We ran DFT (r2SCAN) on LaPdSn [P-62m, No. 189] and found that its shear modulus is 41.0 GPa, its Young's modulus is 106 GPa, its Poisson ratio is 0.30, its density is 8.38 g/cm³, its hydrostatic bulk modulus is 87.4 GPa and its universal anisotropy index is 0.11.
We ran HSE06 fit to orders, Monte Carlo on WMo2O6 [P-31m, No. 162] (transition: Néel) and found that its Néel temperature by the fit to orders in HSE06 is 1226 K.
We ran r²SCAN+SOC on HfTiRh6 [P4/mmm, No. 123] (under biaxial strain of +2.4% in the (001) plane, other dimensions fixed) and found that its density of states within about 0.2 eV of the Fermi level is 0.919 states/eV per atom.
We ran r²SCAN+rVV10 on a rhombohedral RbYS2 (0001)/cubic germanium telluride (111) junction and found that its work of separation is 0.518 J/m², its shortest distance across is 3.51 Å and its interface dipole is -2.73 eV.
We ran DFT (r2SCAN) on Zn3Al2Cr12Se24 [I-4m2, No. 119] and found that its other spins edge below the valence band top is 0.15 eV and its other spins edge above the conduction band bottom is 0.10 eV.
We ran DFT (r2SCAN) on tetragonal double perovskite Sr2GaSbO6 and found that its energy above hull is 0.0 meV/atom, its cohesive energy is 5.07 eV/atom, its density is 6.30 g/cm³ and its formation energy with spin-orbit coupling is -2.466 eV/atom. Experiment gives it a density of 6.22 g/cm³ (tetragonal).
When KMnPuBr6 [P-31c, No. 163] is calculated with r²SCAN+U+rVV10, the energy above hull is 44 meV/atom, the density is 4.41 g/cm³ and the formation energy with spin-orbit coupling is -1.685 eV/atom.
We ran r²SCAN with HSE06 band edges on a Ti vacancy defect in Ti2Ir2BiAs [Pm, No. 6] (1b position, fractional coordinates 0.61, 0.5, 0.88, optimal growth conditions for forming the defect) (remark: further charges may be stable) and found that its formation energy with Fermi level in mid gap is 1.86 eV.
When Rb2YNpTe4 [P2/m, No. 10] is calculated with r²SCAN+rVV10, the energy above hull is 3 meV/atom, the cohesive energy is 4.16 eV/atom, the density is 5.53 g/cm³ and the formation energy with spin-orbit coupling is -1.508 eV/atom.
When I-42d CdSnP2(110) on I-42d ZnSnP2(110) is calculated with r²SCAN+rVV10 (remark: not checked against measurements), the valence offset (film less substrate) is -0.04 eV and the conduction offset (film less substrate) is -0.49 eV.
When Ca2YRuO6 [C2/m, No. 12] (constrained to the Ca2ScRuO6 lattice) is calculated with DFT (PBEsol), the density of states within about 0.2 eV of the Fermi level is 0.143 states/eV per atom, the spin polarisation near the Fermi level is 47.83 % and the largest spin moment on one atom is 1.918 μB.
When TaNb3Ni2Si4 [Cm, No. 8] is calculated with DFT (PBEsol), the bulk modulus is 219 GPa.
When Al4SnSe7 [Pmn21, No. 31] is calculated with r²SCAN+rVV10, the mean electron effective mass is 0.79 electron masses.
When Ti8CN4 [P-4m2, No. 115] is calculated with DFT (r2SCAN), the shear modulus is 111 GPa and the Young's modulus is 285 GPa.
When a Cu substitutional on Zn in 6H-zinc sulfide (Wyckoff position 2b at (1/3, 2/3, 0.83), growth conditions that minimize the defect formation energy) is calculated with r²SCAN with HSE06 band edges (remark: further charges may be stable), the formation energy with Fermi level in mid gap is 0.04 eV.
We ran MACE-MPA-0 (a learned potential that was trained on PBE), at its own relaxed structure and not DFT's on dolomite CaMg(CO3)2 [R-3] and found that its volume is 11.0 Å³ per atom. Experiment gives it a volume of 10.72 Å³/atom (diffraction).
We ran r²SCAN+rVV10 on P63/mmc Co(10-10) on Im-3m Fe(110) and found that its work of separation is 5.05 J/m², its shortest distance across is 2.29 Å and its contact potential is -0.173 eV.
When a cubic ZrW2 (110)/cubic cobalt monosilicide (110) junction is calculated with r²SCAN+rVV10, the work of separation is 4.68 J/m², the shortest distance across is 2.36 Å and the contact potential is -1.01 eV.
We ran r²SCAN with HSE06 band edges on the alumina/largely disordered BaTa interface, with 2 O/nm² at the interface (remark: a learned potential made the glass; doubtful) and found that its hole barrier is 5.259 eV.
We ran r²SCAN with spin–orbit coupling on BiSiTe3 [R-3, No. 148] (remark: The undoped crystal's own electrons and holes change the coefficient by 10 μV/K or more up to 10¹⁹ per cm³ at 600 K and up to 10¹⁹ at 900 K, and the second set's often at heavier doping and lower temperature too. Those values, of which some even have their sign reversed, hang on the gap, and on giving electrons and holes the same relaxation time. r2SCAN usually makes a gap too narrow. HSE06 gives these bands a gap of 0.39 eV) and found that its undoped Seebeck coefficient with scattering by density of states (300 K) is -380 μV/K, its undoped Seebeck coefficient with scattering by density of states (600 K) is -214 μV/K and its undoped Seebeck coefficient with scattering by density of states (900 K) is -136 μV/K.
We ran DFT (r2SCAN) on F-doped hcp-Co at 550 K and found that its free energy of segregation to grain boundaries is -0.694 eV, its segregation energy at the deepest site is -0.836 eV and its volume added per dissolved atom is 2.998 Å³.
We ran DFT (r2SCAN) on rorisite (calcium fluorochloride) and found that its electronic permittivity is 2.89, its ionic permittivity is 6.89, its refractive index is 1.70, its birefringence is 0.029, its reflectance below the gap is 0.067 and its electronic polarisability is 4.74 Å³ per formula unit. Measurements on it find a refractive index of 1.668 (at 589 nm, in the basal plane).
When Ni4PdPt3 [P4/mmm, No. 123] is calculated with DFT (r2SCAN), the site moments (Pd) is 0.29 μB.
We ran WC on Sr3SSe2 [Immm] and found that its lowest optical phonon at the zone centre (negative if imaginary) is 88.34 cm⁻¹.